Simulation summary

| Crystal | Symmetry | Case | Method | Remark | Result | lab value |
|---|---|---|---|---|---|---|
| orthorhombic TaTlS3 | No. 62 | - | r2SCAN meta-GGA | - | average second-order on-site IFC of Tl atoms 24 N/m; average second-order on-site IFC of Ta atoms 234 N/m; average second-order on-site IFC of S atoms 128 N/m | - |
| junction between Ba0.5Sr0.5Zr0.75Sn0.25O3 and LaInO3 on PrScO3(001) | - | - | a dielectric-dependent hybrid + SOC | - | valence band offset ΔEv (positive if lower in LaInO3) -0.810 eV; computed energy gap of Ba0.5Sr0.5Zr0.75Sn0.25O3 6.157 eV; computed energy gap of LaInO3 4.899 eV | - |
| monoclinic Pd2AgTe6 | No. 12 | - | r2SCAN+rVV10 | - | ρ × λ (worst axis) 59.0 ×10⁻¹⁶ Ω m² | - |
| orthorhombic CoP | No. 36 | - | r2SCAN meta-GGA | - | average volume per atom 11.7 Å^3/atom | CoP (Pnma): volume 11.66 Å³/atom (diffraction) |
| In4GaAsSb4 | Imm2 | at 6 GPa | r2SCAN meta-GGA | without LO-TO splitting | highest optical phonon frequency at Γ 233 cm-1 | - |
| rhombohedral Mo2Nb3Ta2 | No. 166 | - | PBEsol + SOC | - | resistivity ρ at 300 K 15.0 micro-ohm cm | - |
| Ca3Hf2ZrO9 | Cmmm | - | DFT (PBEsol) | - | minimum optical phonon frequency ω_min at the Γ point (imaginary modes negative) -187.2 cm-1; direction-averaged optical dielectric constant 4.528; mean long-wavelength refractive index 2.128 | - |
| hexagonal Sc2TeSe | No. 194 | - | r2SCAN meta-GGA | - | Bader partial charge averaged over Sc sites 1.53 e; Bader partial charge averaged over Te sites -1.38 e; Bader partial charge averaged over Se sites -1.68 e | - |
| CuAlSeS | I212121 | S vacancy | r2SCAN with HSE06 band edges | - | (2+/0) defect level above the top of the valence band 0.51 eV; (2+/0) defect level below the bottom of the conduction band 2.12 eV; (0/−) defect level above the top of the valence band 1.93 eV; (0/−) defect level below the bottom of the conduction band 0.70 eV; (−/2−) defect level above the top of the valence band 2.37 eV; (−/2−) defect level below the bottom of the conduction band 0.25 eV | - |
| monoclinic Cs2TeO2F4 | No. 12 | - | r2SCAN meta-GGA | - | electron DOS mass mde 0.89 m_0; NC (300 K) 2.1e+19 per cm³; ΔE to next CB 2.90 eV; hole effective mass 6.6 m_0; density of states effective mass of holes 9.6 m_0; effective density of states in the valence band at 300 K 7.5e+20 per cm³ | - |
| monoclinic Zn3MgCa3 | No. 11 | - | r2SCAN meta-GGA | - | CIE 1976 lightness 88; a* -1; color parameter b* 5; CIE 1976 a,b chroma 5 | - |
| VI3 | - | 2D sheet | r2SCAN meta-GGA | - | nearest-neighbor distance averaged over all atoms 2.761 Å; distance between the outermost atomic planes 3.186 Å; cell length a 7.107 Å; avg. NN distance at the I site (2 neighbors) 2.761 Å | - |
| monoclinic TlTe2 | No. 12 | - | HSE06 hybrid DFT | - | mean density of states in a window of roughly ±0.2 eV centred on EF 0.069 states/eV per atom | - |
| non-crystalline zinc tin oxide (Zn0.65Sn0.35O1.35) | - | - | r2SCAN+rVV10 | a learned potential made the glass; this method failed its lab check; its conductivities tend to be low | kAF (T = 600 K) 0.918 W/mK | - |
| trigonal SnNiSb2 | No. 156 | - | HSE06 hybrid DFT | - | computed bandgap 0.00 eV | - |
| Zn3Hf2 | - | (001) surface slab, t ≈ 8 Å, outermost Zn atoms replaced with Hg | HISS | - | mean density of states in a window of roughly ±0.2 eV centred on EF 0.626 states/eV per atom | - |
| tetragonal HfCrSr2O6 | No. 87 | - | HSE06 hybrid DFT | - | maximum magnitude of the atomic-sphere moment μ(Cr) 1.67 μB | - |
| monoclinic WMgO4 | - | +0.75% strain applied along the [100] axis | DFT (PBEsol) | without LO-TO splitting | highest optical phonon frequency at Γ 899 cm-1 | unstrained WMgO4 (wolframite, P2/c): highest zone-centre phonon 916.8 cm⁻¹ (298 K, highest Raman-active mode, Ag; infrared modes not listed, Raman spectroscopy) |
| orthorhombic Tc2Mo3Si3 | No. 69 | - | r2SCAN with the coupling to phonons | - | Sommerfeld coefficient γ (r2SCAN, SOC-corrected where applicable) 25.16 mJ/(mol K²) | - |
| Ru (0001) on top of TaP (001) | - | - | r2SCAN+rVV10 | - | smallest cross-interface atomic separation 2.57 Å; work function difference (Ru minus TaP) 0.447 eV | - |
| orthorhombic Ag2Te | No. 63 | - | r2SCAN meta-GGA | - | calculated density 7.113 g/cm³; nearest-neighbor distance averaged over all atoms 2.711 Å; b 8.574 Å; lattice parameter c 7.947 Å; avg. NN distance at the Te site (5 neighbors) 2.743 Å | Ag2Te (hessite, P21/c): density 8.5 g/cm³ |
| Pt5Al3 | Pbam | - | r2SCAN meta-GGA | - | ΔHf -0.96 eV/atom | formation enthalpy -704 kJ/mol, or -0.9121 eV/atom (quoted from the de Boer and Pretorius compilations) |
| tetragonal NiPt2W | No. 119 | - | DFT (PBEsol) | - | C13 236.6 GPa; C33 418.4 GPa; C44 153.2 GPa; ħω_p (directional average) 4.732 eV; intraband plasma energy for polarisation parallel to the basal plane 5.348 eV; Drude plasma energy ħω_p along the c axis 3.159 eV | - |
| triclinic Ba2Cu7As6O24 | No. 2 | - | r2SCAN+U | - | highest magnetic moment on any atom 0.74 μB; magnetization 0.02 T; FM stabilisation energy against the most favourable competing order -8 meV per magnetic atom | - |